orthorhombic magnesium silicon nitride (Pna21) | MS-PBEl | volume: 10.8 Å³/atom
TiNb3S8 (P-3m1) | LDA | volume: 17.6 Å³/atom
orthorhombic Na2AgSb (Cmcm) | r2SCAN+rVV10 | volume: 25.7 Å³/atom; vs observed: volume 26.50 Å³/atom (diffraction)
CoInPd4 (Pm) | GGA-PBEsol | volume: 14.8 Å³/atom
hexagonal Pu(BF4)3 (P63/m) | r²SCAN | volume: 12.8 Å³/atom
rhombohedral Y3Ag3ZrSe8 (R-3m) | r2SCAN+rVV10 | volume: 24.9 Å³/atom
SrYAuS3 (Cmcm) | vdW-DF-cx | volume: 22.2 Å³/atom
tetragonal KTlMgF4 (I4mm) | r²SCAN | volume: 15.5 Å³/atom
tetragonal In2TeSe (I41/amd) | r2SCAN+rVV10 | volume: 27.3 Å³/atom
beta-TiPt | GGA-PBEsol | volume: 15.5 Å³/atom; vs observed: volume 16.26 Å³/atom (diffraction)
FePd0.75Ni0.25 (P4/mmm), random solid solution | r²SCAN | volume: 13.1 Å³/atom
orthorhombic Li2AcPO (Cmcm) | r²SCAN | volume: 16.1 Å³/atom
rhombohedral BiScIn2O6 (R3) | r²SCAN | volume: 13.3 Å³/atom
orthorhombic Pd6NiIn5 (Immm) | GGA-PBEsol | volume: 16.4 Å³/atom
orthorhombic TaV2Cr4Mo (Pmmm) | HSE06 | volume: 12.9 Å³/atom
tetragonal SrCrO2 (P4/mmm) | GGA-PBEsol | volume: 13.0 Å³/atom
hexagonal Ru3GaGe2 (P6/mmm), P6/mmm configuration, 30% heteroatomic pairs | GGA-PBEsol | volume: 16.5 Å³/atom
rhombohedral LaInSe2 (R-3m) | r2SCAN+rVV10 | volume: 31.2 Å³/atom
monoclinic ZnSn2C3N6 (C2/m), at 16 GPa | HSE06 | volume: 11.8 Å³/atom
monoclinic PbThF6 (P2/c) | r2SCAN+rVV10 | volume: 15.6 Å³/atom
trigonal sodium titanium disulfide (P-3m1) | r2SCAN+rVV10 | volume: 17.9 Å³/atom; vs observed: NaTiS2 (R-3m): volume 17.87 Å³/atom (diffraction)
orthorhombic ZrNiCu2 (Pnma) | r²SCAN | volume: 14.1 Å³/atom
monoclinic trititanium pentoxide (P21/c) | r2SCAN+U | volume: 10.9 Å³/atom; vs observed: Ti3O5 (Cmcm): volume 10.77 Å³/atom (diffraction)
tetragonal Sr2ScPt3As4 (P-4m2) | r²SCAN | volume: 20.8 Å³/atom